formula & method & conventional cell volume [Å³] \\
\hline
Na2LiAlH6 (cubic elpasolite, Fm-3m, 40 atoms per cell, powder, synchrotron XRD) & experiment & 406.3 \\
Eu4Cl6O (P63mc, Z = 2, diffraction) & experiment & 553.4 \\
Hg3S2Cl2 (I213, Z = 4, diffraction) & experiment & 714.5 \\
KCoF3 (cubic perovskite, Pm-3m, 5 atoms per cell, single crystal, 293 K, X-ray diffraction) & experiment & 67.36 \\